When LiNi2Si (space group Fm-3m) is calculated with r2SCAN meta-GGA, the electrical resistivity due to phonon scattering at 300 K in the direction of highest conductivity, calculated with r²SCAN is 6.36 μΩ-cm, the ratio of the largest to the smallest principal resistivity calculated with r2SCAN is 1, the phonon-limited electrical resistivity at 77 K from the Ziman formula is 0.81 μΩ-cm, the r2SCAN phonon-limited TCR at 300 K is 0.385 % per K, the Drude relaxation time at 300 K (r2SCAN) is 15.8 fs and the ħω_p (r²SCAN) is 6.98 eV.

We ran r2SCAN meta-GGA on Sr3Pd2As2 (space group Imm2) and found that its ρ_calc is 5.66 g/cm³, its cohesive energy of the solid is 3.79 eV atom⁻¹ and its density of states at the Fermi energy is 0.428 per eV per atom.

We ran GGA-PBEsol on GaAl2BN4 (space group I-42m) (under biaxial strain of -0.8% in the (100) plane) and found that its polycrystalline Poisson's ratio ν (Hill average) is 0.244, its longitudinal sound velocity v_l (polycrystalline) is 10.10 km s⁻¹, its polycrystalline transverse sound velocity is 5.878 km s⁻¹ and its Debye temperature derived from elastic moduli is 923.8 K.

We ran Stillinger-Weber (force field) on CdZnS2 (space group P-4m2) (2 GPa) and found that its mean atomic volume is 21.6 Å3/atom.

We ran r²SCAN+rVV10 on molybdenum triselenide (space group P21/m) and found that its net magnetic moment μ is 0.00 Bohr magnetons per atom.

We ran GGA-PBEsol on rock-salt zirconium monocarbide (space group Fm-3m) (under biaxial strain of +2.25% in the (001) plane) and found that its ρ_calc is 6.504 g/cm³, its average nearest-neighbor distance is 2.313 Å, its shortest C–neighbor distance in the first coordination shell is 2.313 Å, its longest C bond length in the first coordination shell is 2.387 Å and its strain perpendicular to the (001) plane is -0.918 %. As measured, unstrained ZrC (cubic, NaCl-type, Fm-3m) has a density of 6.51 g/cm³ (X-ray density).

We ran GGA-PBEsol on W2Ta (space group P-3m1) and found that its ρ(300 K) is 3.9 μΩ-cm.

We ran GGA-PBEsol on LiN (space group Immm) and found that its relative temperature coefficient of the electron-phonon resistivity, d(ln ρ)/dT, at 300 K is 0.44 % per K.

We ran r2SCAN meta-GGA on antiperovskite Na3OCl (under biaxial strain of +1% in the (001) plane) and found that its mean atomic volume is 18.0 Å3/atom. Experimentally, unstrained Na3OCl (Pm-3m) has a volume of 18.18 Å³/atom (diffraction).

We ran GGA-PBEsol on L21 ScNi2Ga and found that its net magnetic moment μ is 0.00 Bohr magnetons per atom.

When BaCu2H (space group P3m1) is calculated with r2SCAN meta-GGA, the formation energy from the elements is -0.05 eV atom⁻¹.

We ran r2SCAN meta-GGA on K5Na5Tl2O8 (space group Pmc21) and found that its ρ_calc is 4.06 g/cm³, its formation energy ΔE_cp relative to the most competing phases is 15 meV/atom and its cohesive energy of the solid is 3.12 eV atom⁻¹.

When Si2OI2 (space group C2/m) is calculated with r²SCAN+D4, the mean atomic volume is 29.9 Å3/atom.

We ran WC on hexagonal magnesium diboride (5 GPa) and found that its mean atomic volume is 9.4 Å3/atom. Experiment gives MgB2 (P6/mmm) at ambient pressure a volume of 9.68 Å³/atom (diffraction).

We ran r2SCAN meta-GGA on β-dipotassium ditelluride and found that its high-frequency dielectric constant ε_∞ is 4.64.

When ZnO (space group F-43m) (at 6 GPa) is calculated with GGA-PBEsol, the B_0 is 173 GPa. Measurements on ZnO (zincite, P63mc) at ambient pressure find a bulk modulus of 139.4 GPa (polycrystal, 298 K, adiabatic, 99% dense, ultrasonic interferometry).

When PbGeTeSe (space group Pmn21) is calculated with GGA-PBE, the formation energy from the elements is -0.31 eV atom⁻¹.

When LiNi2Ga3 (space group P-3m1) is calculated with PBEsol, quasi-harmonic to first order, the mean linear thermal expansivity at 300 K calculated with the PBEsol functional is 19.1 ppm/°C, the mode-averaged Grüneisen parameter at 300 K calculated with the PBEsol functional is 2.22 and the isochoric thermal pressure coefficient at 300 K calculated with the PBEsol functional is 6.92 MPa/K.

We ran r2SCAN meta-GGA on cubic tripotassium antimonide and found that its mean atomic volume is 37.8 Å3/atom. In the lab, K3Sb (Fm-3m) shows a volume of 38.29 Å³/atom (diffraction).

When inverse perovskite Ba3GeO (space group Pnma) (temperature: 300) is calculated with Boltzmann equation in r²SCAN+rVV10, the isotropic average of the lattice thermal conductivity tensor at 300 K (Boltzmann transport, r2SCAN meta-GGA) is 1.17 W/m·K. In the lab, Ba3GeO (Pnma) shows a thermal conductivity of 0.77 W/(m K) (polycrystal, 80.4% dense, 300 K, less the electrons' part, laser flash).

We ran GLLB-SC on wurtzite AlN (space group P63mc) and found that its orientationally averaged effective hole mass (harmonic average) is 0.710 mₑ.

When lead(IV) fluoride (space group I4/mmm) is calculated with r2SCAN meta-GGA, the ρ_calc is 6.40 g/cm³, the formation energy ΔE_cp relative to the most competing phases is 20 meV/atom and the cohesive energy of the solid is 3.31 eV atom⁻¹. When it is measured, the density is 6.7 g/cm³ (tetragonal, 298 K) and the cohesive energy is 3.02 eV per atom (heats of formation).

We ran r²SCAN+rVV10 on CrB-type calcium monosilicide and found that its mean atomic volume is 23.5 Å3/atom. As measured, it has a volume of 24.22 Å³/atom (diffraction).

We ran rVV10 on AuAg2In (space group P3m1) and found that its formation energy from the elements is 0.01 eV atom⁻¹.

When scheelite-type BaWO4 (space group I41/a) is calculated with PET-OMAD-S (machine-learned potential), the c44 is 26.23 GPa, the ω_max(Γ) of the simulation cell is 909.5 cm-1, the polycrystalline Poisson's ratio ν (Hill average) is 0.321, the longitudinal sound velocity v_l (polycrystalline) is 3.797 km s⁻¹, the polycrystalline transverse sound velocity is 1.950 km s⁻¹ and the Debye temperature derived from elastic moduli is 255.2 K.

We ran r2SCAN meta-GGA on monoclinic cupric fluoride and found that its mean atomic volume is 11.5 Å3/atom. Experiment gives it a volume of 11.45 Å³/atom (diffraction).

We ran GGA-PBE on ZrOS (space group P213) and found that its formation energy from the elements is -2.51 eV atom⁻¹.

We ran r2SCAN meta-GGA on SrCuAsN (space group P4/nmm) and found that its ρ_calc is 5.84 g/cm³, its formation energy ΔE_cp relative to the most competing phases is 109 meV/atom, its cohesive energy of the solid is 3.94 eV atom⁻¹ and its density of states at the Fermi energy is 0.20 per eV per atom.

We ran AMSET in r²SCAN with spin-orbit coupling on MgIBr (space group R3m) and found that its Seebeck coefficient calculated with AMSET at 300 K and a hole concentration of 10¹⁹ cm⁻³ is 343 μV/K.

When Mg2Pd2Sn (space group P-3m1) is calculated with r2SCAN meta-GGA, the mean atomic volume is 19.2 Å3/atom.

When Cu2ZnGa2S5 (space group C222) is calculated with r2SCAN meta-GGA, the mean atomic volume is 18.8 Å3/atom.

We ran GGA-PBE on Co2NiPdSi3Ge (space group Pm) (2 + 2 superlattice) and found that its average DOS within approximately ±0.4 eV of the Fermi level is 0.384 states/eV per atom.